Calculated properties

When triclinic Al2 Au5 Cu2 (P1) is calculated with r²SCAN, the energy above the convex hull is 39 meV atom⁻¹, the cohesive energy Ec is 3.77 eV per atom, the DOS at EF is 0.27 per eV per atom, the unrenormalised electronic heat capacity coefficient is 5.67 mJ/(mol K²), the volumetric mass density is 13.79 g/cm3 and the formation enthalpy with spin-orbit coupling is -0.217 eV per atom.

When ZrRu3C (Pm-3m) is calculated with r²SCAN, the Cv (T = 50 K) is 20.5 J/(mol K), the Cv (T = 100 K) is 62.0 J/(mol K), the Cv (T = 200 K) is 94.0 J/(mol K), the Cv (T = 298 K) is 106.5 J/(mol K), the Cv (T = 600 K) is 119.0 J/(mol K) and the Cv (T = 1000 K) is 122.5 J/(mol K).

We ran r²SCAN on Sc2VNi9 (P4/mmm) and found that its energy above the convex hull is 11 meV atom⁻¹, its cohesive energy Ec is 4.88 eV per atom, its DOS at EF is 0.39 per eV per atom, its unrenormalised electronic heat capacity coefficient is 11.0 mJ/(mol K²) and its volumetric mass density is 7.83 g/cm3.

When Fe2Pd3 (I4/mmm) is calculated with r²SCAN, the energy above the convex hull is 6 meV atom⁻¹, the cohesive energy Ec is 4.47 eV per atom, the DOS at EF is 0.61 per eV per atom, the unrenormalised electronic heat capacity coefficient is 7.20 mJ/(mol K²) and the volumetric mass density is 10.25 g/cm3.

We ran PBEsol+DMFT on tetragonal Au5 Pd4 (I4/mmm) and found that its Sommerfeld coefficient γ is 6.066 mJ/(mol K²).

When monoclinic Au1 In2 La2 (C2/m) is calculated with r²SCAN, the energy above the convex hull is 49 meV atom⁻¹, the cohesive energy Ec is 3.96 eV per atom, the DOS at EF is 0.73 per eV per atom, the unrenormalised electronic heat capacity coefficient is 8.55 mJ/(mol K²), the volumetric mass density is 8.17 g/cm3 and the formation enthalpy with spin-orbit coupling is -0.758 eV per atom.

We ran r2SCAN+rVV10 on monoclinic KHC2O4 (P2_1/c) and found that its Cv (T = 50 K) is 31.2 J/(mol K), its Cv (T = 100 K) is 62.4 J/(mol K), its Cv (T = 200 K) is 92.8 J/(mol K), its Cv (T = 298 K) is 112.0 J/(mol K), its Cv (T = 600 K) is 151.2 J/(mol K) and its Cv (T = 1000 K) is 175.2 J/(mol K).

When orthorhombic Al4 Au1 Co1 Y2 (Amm2) is calculated with r²SCAN, the energy above the convex hull is 74 meV atom⁻¹, the cohesive energy Ec is 4.46 eV per atom, the DOS at EF is 0.40 per eV per atom, the unrenormalised electronic heat capacity coefficient is 7.44 mJ/(mol K²), the volumetric mass density is 6.00 g/cm3 and the formation enthalpy with spin-orbit coupling is -0.626 eV per atom.

When trigonal Fe1 Ga1 O6 Ru1 (P-31c) is calculated with r2SCAN+U, the phonon entropy Sph(50 K) is 6.3 J/(mol K), the phonon entropy Sph(100 K) is 31.5 J/(mol K), the phonon entropy Sph(200 K) is 96.3 J/(mol K), the phonon entropy Sph(298 K) is 156.6 J/(mol K), the phonon entropy Sph(600 K) is 290.7 J/(mol K) and the phonon entropy Sph(1000 K) is 399.6 J/(mol K).

When orthorhombic Ca2 Ni2 Zn1 (Immm) is calculated with PBEsol+DMFT, the Sommerfeld coefficient γ is 7.430 mJ/(mol K²).

When amorphous Te0.6Ge0.28Se0.12 is calculated with r2SCAN+rVV10 (remark: a learned potential made the glass), the phonon entropy Sph (T = 300 K) is 5.57 k_B per atom and the E_ZPE is 21.4 meV atom⁻¹.

When MnSbSe4 (P2/m) is calculated with r2SCAN+rVV10, the Cv (T = 50 K) is 52.8 J/(mol K), the Cv (T = 100 K) is 105.0 J/(mol K), the Cv (T = 200 K) is 135.6 J/(mol K), the Cv (T = 298 K) is 142.8 J/(mol K), the Cv (T = 600 K) is 148.2 J/(mol K) and the Cv (T = 1000 K) is 148.8 J/(mol K).

When hexagonal In1 Sc2 (P6_3/mmc) is calculated with r²SCAN, the Cv (T = 50 K) is 25.5 J/(mol K), the Cv (T = 100 K) is 52.2 J/(mol K), the Cv (T = 200 K) is 67.5 J/(mol K), the Cv (T = 298 K) is 71.4 J/(mol K), the Cv (T = 600 K) is 74.1 J/(mol K) and the Cv (T = 1000 K) is 74.4 J/(mol K).

When amorphous B56La37Si7 oxide is calculated with r2SCAN+rVV10 (remark: a learned potential made the glass), the phonon entropy Sph (T = 300 K) is 2.13 k_B per atom and the E_ZPE is 98.5 meV atom⁻¹.

We ran PBEsol+DMFT on rhombohedral Co4 Cu1 Pt2(11-20) (R-3m) (3.9 Å thin film) and found that its Sommerfeld coefficient γ is 217.56 mJ/(mol K²).

We ran PBEsol+DMFT on cubic Co1 Ir1 Sc2 (Fm-3m) and found that its Sommerfeld coefficient γ is 5.816 mJ/(mol K²).

We ran r2SCAN+rVV10 on Ag2CdCl5 (Cmcm) and found that its energy above the convex hull is 58 meV atom⁻¹, its cohesive energy Ec is 2.66 eV per atom, its DOS at EF is 0.26 per eV per atom, its unrenormalised electronic heat capacity coefficient is 4.88 mJ/(mol K²) and its volumetric mass density is 4.07 g/cm3.

We ran r²SCAN on cubic Co1 Ru1 Sc1 Y1 (F-43m) and found that its energy above the convex hull is 91 meV atom⁻¹, its cohesive energy Ec is 5.07 eV per atom, its DOS at EF is 0.63 per eV per atom, its unrenormalised electronic heat capacity coefficient is 5.96 mJ/(mol K²) and its volumetric mass density is 6.83 g/cm3.

We ran r²SCAN on orthorhombic Ca1 Cu1 In2 (Cmcm) and found that its Cv (T = 50 K) is 42.8 J/(mol K), its Cv (T = 100 K) is 76.8 J/(mol K), its Cv (T = 200 K) is 92.8 J/(mol K), its Cv (T = 298 K) is 96.8 J/(mol K), its Cv (T = 600 K) is 98.8 J/(mol K) and its Cv (T = 1000 K) is 99.6 J/(mol K).

When Cu3Ni3Se8 (R-3m) is calculated with r²SCAN, the energy above the convex hull is 26 meV atom⁻¹, the cohesive energy Ec is 3.55 eV per atom, the DOS at EF is 0.55 per eV per atom, the unrenormalised electronic heat capacity coefficient is 18.2 mJ/(mol K²) and the volumetric mass density is 6.41 g/cm3.

When Mg2Ge (Fm-3m) is measured, the linear thermal expansion coefficient is 15 10⁻⁶/K (300 K), the Grüneisen parameter is 1.46 (polycrystal, 295 K, macroscopic value from thermal expansion and calorimetry), the heat capacity is 16.62 cal/(mol K) (298 K) and the standard entropy is 20.67 cal/(mol K) (298 K). When cubic Mg2Ge is calculated with r²SCAN, the frequency of the lowest Γ-point optical mode (negative values denote imaginary frequencies) is 221.8 cm-1, the average linear thermal expansion coefficient at 300 K is 14.29 10⁻⁶/K, the Grüneisen γ(300 K) is 1.361, the heat capacity at constant pressure (300 K) is 70.20 J/(mol K) and the entropy S at T = 298.15 K is 86.04 J/(mol K).

We ran r²SCAN on TiCu4Zn (F-43m) and found that its energy above the convex hull is 58 meV atom⁻¹, its cohesive energy Ec is 3.69 eV per atom, its DOS at EF is 0.26 per eV per atom, its unrenormalised electronic heat capacity coefficient is 3.66 mJ/(mol K²) and its volumetric mass density is 7.95 g/cm3.

When SrScAu2 (Fm-3m) is calculated with r²SCAN, the energy above the convex hull is 231 meV atom⁻¹, the cohesive energy Ec is 3.78 eV per atom, the DOS at EF is 0.81 per eV per atom, the unrenormalised electronic heat capacity coefficient is 7.68 mJ/(mol K²), the volumetric mass density is 9.46 g/cm3 and the formation enthalpy with spin-orbit coupling is -0.624 eV per atom.

We ran PBEsol+DMFT at 600 K with a fixed double counting on orthorhombic Cu9 Ni2 Y3 (Immm) and found that its share of the density of states projected onto magnetic ions at the poorer gap edge in dynamical mean-field theory (0 if there is no gap or a wide band sets it) is 0.00 % and its electronic heat capacity coefficient by DMFT is 16.0 mJ/(mol K²).